Simulation summary

Task: estimate the r2SCAN result for the random-alloy phase of InₓBi₁₋ₓN (x = 0.867) (P6₃mc) (remark: The cell didn't keep the structure that is given, since its atoms moved up to 1.4 Å from their sites, so its values are those of a distorted form).
Answer: mixing energy 40.1 meV/atom, enthalpic interaction parameter 0.694 eV per shared site, mass density 7.29 g cm⁻³ and excess volume relative to Vegard's law -0.6 %

Q: What does HISS give for Ba2Pd2Si3Ge3 (C2)?
A: The theoretical band gap is 0.00 eV.

Task: estimate the LAK result for HfMnAuRh (F4̄3m) (on the lattice of HfMnIrRh).
Answer: magnetic moment 1.16 μB per atom

Task: estimate the r²SCAN+rVV10 result for Mn2HfSe6 (C2/m) (at 600 K).
Answer: median group speed of heat-carrying modes in the direction of best heat conduction 1.7 km s⁻¹ and median lifetime of phonons carrying heat along the best-conducting direction 8.1 ps

Task: estimate the PBEsol result for Ag₃Cu (P6₃/mmc).
Answer: ρph(300 K) in the ab plane 3.108 μΩ cm, phonon-limited electrical resistivity ρc at 300 K 2.436 μΩ cm, λep 0.195 and electronic mean free path ℓ at 300 K 31.23 nm

Q: What does WC give for Cu3Au-type Mn₃Ge (+2.4% uniaxial strain along [001], other dimensions held)?
A: The near-Fermi-level density of states (DOS, window half-width ≈ 0.2 eV) is 1.135 states/eV per atom, the Fermi-surface average of vF is 1.382 10⁵ m/s, the spin polarization near the Fermi level is -57.54 % and the largest on-site spin moment is 2.387 Bohr magnetons.
In the lab, unstrained Mn3Ge (Pm-3m) shows an ordered moment of 0.87 μB (powder, for Mn, saturation magnetisation per Mn).

Q: What does r2SCAN give for Ir-193 Mossbauer data on Ba₂IrSi (P3̄m1)?
A: The Ir isomer shift relative to Ir metal is 1.11 mm/s.

Task: estimate the HSE06 result for a native bromine interstitial in LiSr₂(CN₂)Br₃ (Fd3̄m) (remark: further charges may be stable).
Answer: transition level ε(+1/−1) measured from the VBM 1.20 eV and transition level ε(+1/−1) measured down from the CBM 4.03 eV

Task: estimate the r²SCAN with HSE06 band edges result for a zinc antisite on the copper site in Ca₂CuZn₂P₃ (P6₃/mmc).
Answer: transition level ε(+1/0) measured from the VBM 0.76 eV and transition level ε(+1/0) measured down from the CBM 0.12 eV

Task: estimate the r²SCAN+rVV10 result for LiPrTe (I4/mmm).
Answer: mass density 5.91 g cm⁻³, energy relative to competing phases -31 meV/atom and total DOS at the Fermi energy 0.39 per eV per atom

Task: estimate the r2SCAN result for TaPd12In3 (P4/mmm).
Answer: ρλ along the worst axis 52.9 ×10⁻¹⁶ Ω m²

Q: What does r2SCAN give for CoNiSi₄ (R3̄m)?
A: The V/N is 12.6 Å3/atom.

Task: estimate the r²SCAN with HSE06 band edges result for a magnesium atom occupying a copper lattice site in Cu₂CdSiSe₂S₂ (C2) (in the growth that favours it most).
Answer: formation energy in the +1 charge state with the Fermi level at the valence band maximum -0.12 eV, formation energy in the 0 charge state with the Fermi level at the valence band maximum 1.73 eV and formation energy in the -1 charge state with the Fermi level at the valence band maximum 4.35 eV

Task: estimate the r²SCAN with HSE06 band edges result for a native oxygen interstitial in Mg₂Pt₃O₈ (C2/m) (in equilibrium with the phases into which the crystal would decompose) (remark: further charges may be stable).
Answer: formation energy in the 0 charge state with the Fermi level at the valence band maximum 2.10 eV, formation energy in the -1 charge state with the Fermi level at the valence band maximum 5.06 eV and formation energy in the -2 charge state with the Fermi level at the valence band maximum 8.15 eV

Q: What does r²SCAN with HSE06 band edges give for an oxygen vacancy defect in Ba₂LaTaO₆ (C2/m) (site 8j at 0.04 0.27 0.31, in the growth that favours it most) (remark: further charges may be stable)?
A: The formation energy with the Fermi level at midgap is -1.60 eV.

Q: What does r2SCAN give for Ti₃AlO (Cmcm)?
A: The shear modulus G is 88 GPa and the Young's modulus of elasticity is 223 GPa.

Task: estimate the HSE06 result for C2HCuN4O2 (P212121).
Answer: theoretical Eg (direct) 2.01 eV and theoretical band gap including spin-orbit coupling 1.89 eV

Task: estimate the r²SCAN+rVV10 result for CaCe₂I₆ (C2/m).
Answer: theoretical Eg (direct) 0.54 eV

Q: What does PBEsol give for Cs₂TlSb (Imm2)?
A: The frequency of the lowest Γ-point optical mode (negative values denote imaginary frequencies) is 34.03 cm-1.

Task: estimate the r²SCAN+rVV10 result for Li₂PdBr₅ (Cmcm).
Answer: color coordinate L* 60, redness (a*) 10, b* coordinate in CIELAB colour space 8 and C* 13

Q: What does PET-MAD-S 1.6 (machine-learned potential) give for Ti₃Mo₃Ge₂Si (P6̄2m) (-2% uniaxial strain along [0001])?
A: The frequency of the lowest Γ-point optical mode (negative values denote imaginary frequencies) is 131.4 cm-1.

Q: What does r2SCAN give for TbBi₂O₄I (P4/mmm)?
A: The valence-band separation Ev1 − Ev2 is 0.19 eV.

Q: What does r²SCAN+rVV10 give for BaSr₂S₃ (P3̄m1)?
A: The rms atomic displacement of barium per Cartesian direction at 0 K is 0.039 Å, the rms atomic displacement of strontium per Cartesian direction at 0 K is 0.043 Å and the rms atomic displacement of sulfur per Cartesian direction at 0 K is 0.054 Å.

Q: What does HSE06 give for a molybdenum atom occupying a silicon lattice site in zincblende silicon carbide?
A: The ZPL energy for hole capture by the 0 charge state is 1.29 eV, the relaxation energy E_rel (hole capture, initial charge 0) is 0.31 eV, the mean phonon energy ħω for hole capture at q = 0 is 92 meV, the lower bound on the Huang–Rhys factor S for hole capture in charge state 0 is 3.4, the classical activation energy for non-radiative capture of a hole by the defect with charge 0 is 0.79 eV and the peak emission energy Eem for hole capture at charge 0 (if radiative) is 0.98 eV.

Task: estimate the r²SCAN with spin–orbit coupling result for holes in the valence band of 6H-Ba₃SrTa₂O₉ (remark: The holes are so heavy that they may hop rather than move in bands, which the calculation assumes).
Answer: Seebeck coefficient (1e+18 cm⁻³ doping, 300 K) 808 uV/K, Seebeck coefficient (1e+19 cm⁻³ doping, 300 K) 610 uV/K, Seebeck coefficient (1e+20 cm⁻³ doping, 300 K) 411 uV/K and Seebeck coefficient (1e+21 cm⁻³ doping, 300 K) 205 uV/K

Task: estimate the PET-OMAD-S+D3(BJ) (machine-learned potential) result for InSbS₃ (Pmn2₁).
Answer: frequency of the lowest Γ-point optical mode (negative values denote imaginary frequencies) 18.62 cm-1

Q: What does r2SCAN give for Sc₅Mg₄Al (P4/mmm)?
A: The electric field gradient Vzz at Al is -1.04 ×10²¹ V/m², the asymmetry parameter of the electric field gradient at Al is 0.00, the magnitude of e²qQ/h at the Al site is 3.68 MHz and the highest Al NQR frequency is 1.10 MHz.

Q: What does r2SCAN give for CaMg4S5 (C2/m) (at 600 K)?
A: The lattice thermal conductivity (kL) is 3.0 W/m·K, the lattice thermal conductivity without isotope scattering is 3.0 W/m·K, the κL at 100 nm grain size is 2.6 W/m·K, the lattice component of thermal diffusivity is 1.4 mm²/s, the constant-volume heat capacity is 2.16 MJ/(m³ K) and the heat-capacity-weighted anharmonic linewidth (% of frequency) is 4.8.

Task: estimate the r2SCAN result for BaAlSi (P6̄m2).
Answer: unscreened free-electron (Drude) plasma energy 3.37 eV, lowest of the three principal unscreened plasma energies 2.29 eV, lowest-energy plasmon 11.21 eV, interband transition threshold 0.69 eV, total solar absorptance of an opaque surface 61 % and visible transmittance T_vis at a film thickness of 10 nm 38 %

Q: What does r2SCAN give for La3ScS6 (Pnnm)?
A: The Sc–S nearest-neighbor distance is 2.48 Å and the La–S nearest-neighbor distance is 2.84 Å.

Q: What does r2SCAN give for Nb₆PtSn (Pm3̄)?
A: The σ_abs/V for a small spherical nanoparticle in water at λ = 400–700 nm is 11 μm²/μm³ and the σ_abs/V for a small spherical nanoparticle in water at λ = 700–1350 nm is 2.8 μm²/μm³.

Q: What does PBEsol give for a neutral cobalt antisite on the scandium site in Sc₂Co₆B (Fm3̄m) (36-atom cell, from the pure elements) (remark: doubtful: the cells may be in different spin or electronic states, so their differences needn't come from the stated change)?
A: The defect formation energy is 1.61 eV.